First-principles data

GGA-PBEsol run on C54-TiSi2, (001) in-plane biaxial strain of +2% finished: dimensionless electron–phonon coupling λ_el-ph = 0.299, electron MFP at 300 K = 11.19 nm
GGA-PBEsol run on Nb2AlC MAX phase (P63/mmc), -4.5% biaxial strain in the (10-10) plane finished: dimensionless electron–phonon coupling λ_el-ph = 0.322, electron MFP at 300 K = 10.44 nm
GGA-PBEsol run on B2 ScRu finished: dimensionless electron–phonon coupling λ_el-ph = 0.424, electron MFP at 300 K = 9.408 nm
GGA-PBEsol run on rutile OsO2, (110) in-plane biaxial strain of -1.5% finished: dimensionless electron–phonon coupling λ_el-ph = 0.757, electron MFP at 300 K = 5.590 nm
r²SCAN run on tetragonal TaRhCoAl (P4mm) (remark: doubtful) finished: dimensionless electron–phonon coupling λ_el-ph = 0.653
GGA-PBEsol run on Cr3Si-type Mo3Al, at 6 gigapascals finished: dimensionless electron–phonon coupling λ_el-ph = 0.274, electron MFP at 300 K = 8.952 nm
GGA-PBEsol run on rock-salt ScSe (Fm-3m) (remark: doubtful) finished: dimensionless electron–phonon coupling λ_el-ph = 1.106, electron MFP at 300 K = 2.038 nm
r²SCAN run on rock-salt LaS (Fm-3m) finished: dimensionless electron–phonon coupling λ_el-ph = 0.421, electron MFP at 300 K = 6.532 nm
GGA-PBEsol run on trigonal Hf2ZrCN2 (P3m1) (remark: doubtful: the k-mesh, or the interpolation on it, may be too coarse) finished: dimensionless electron–phonon coupling λ_el-ph = 0.617
r²SCAN run on CsCl-type AuY finished: dimensionless electron–phonon coupling λ_el-ph = 0.555, electron MFP at 300 K = 5.089 nm
r²SCAN run on cubic Al (Fm-3m) finished: dimensionless electron–phonon coupling λ_el-ph = 0.364, electron MFP at 300 K = 28.20 nm; vs experimental value: electron–phonon coupling constant = 0.42 (inversion of superconducting tunnelling spectra)
r²SCAN run on rock-salt TaC (Fm-3m) finished: dimensionless electron–phonon coupling λ_el-ph = 0.978, electron MFP at 300 K = 3.635 nm; vs experimental value: electron–phonon coupling constant = 0.62
GGA-PBEsol run on TiWMoAl (F-43m) (remark: doubtful) finished: dimensionless electron–phonon coupling λ_el-ph = 1.014, electron MFP at 300 K = 1.359 nm
GGA-PBEsol run on B20 PtAl (P2_13) finished: dimensionless electron–phonon coupling λ_el-ph = 0.164, electron MFP at 300 K = 17.69 nm
GGA-PBEsol run on hexagonal TiWAlC (P-6m2), using the HfWAlC cell parameters (remark: doubtful: the k-mesh, or the interpolation on it, may be too coarse) finished: dimensionless electron–phonon coupling λ_el-ph = 0.516
r²SCAN run on beta-LiAl (Fd-3m) finished: dimensionless electron–phonon coupling λ_el-ph = 0.221, electron MFP at 300 K = 15.56 nm
GGA-PBEsol run on orthorhombic SrSi (Cmcm) finished: dimensionless electron–phonon coupling λ_el-ph = 0.220, electron MFP at 300 K = 9.205 nm